DFT results

HSE run on monoclinic Sr2CaWO6 finished: theoretical band gap = 4.64 eV; vs measured: band gap 3.51 eV (double perovskite, powder, optical gap quoted from earlier work)
HSE run on F2 I2 Tc1 (space group Immm) finished: theoretical band gap = 1.60 eV
HSE run on O6 Sc3 Y1 (space group P2_1/m) finished: theoretical band gap = 4.27 eV
HSE run on Rb4TlY3O8 (space group R-3m) finished: theoretical band gap = 2.89 eV
TM run on Ag3CuAl6 (space group P-3m1) finished: theoretical band gap = 0.00 eV
HSE run on Ca1 Li2 S4 Sn1 (space group I-42m) finished: theoretical band gap = 3.51 eV
HSE run on zinc-blende HgS finished: theoretical band gap = 0.39 eV; vs measured: HgS (F-43m): optical gap 0.54 eV (film, absorption edge from transmission and reflection)
r²SCAN run on La1 Mg1 Si1 (space group I4/mmm) finished: theoretical band gap = 0.00 eV
HSE run on Sr3Fe2O6 (space group R-3c) finished: theoretical band gap = 2.54 eV
LDA (VWN) run on CsAuH3 (space group I4/mmm) finished: theoretical band gap = 2.65 eV
HSE run on Na1 Sc1 Se2 (space group P3m1), at the lattice parameters of CuScSe2 finished: theoretical band gap = 2.74 eV
HSE run on Cd2 O8 U1 W1 (space group Cmmm) finished: theoretical band gap = 3.32 eV
r²SCAN run on YZnGa (space group Imm2) finished: theoretical band gap = 0.00 eV
r²SCAN run on Be2 Cd1 S2 Se1 (space group Cmc2_1) finished: theoretical band gap = 3.06 eV
HSE run on In3Bi (space group I4/mmm) finished: theoretical band gap = 0.00 eV
HSE run on Ag1 Ba2 Hf1 Se5 (space group Cmc2_1) finished: theoretical band gap = 0.00 eV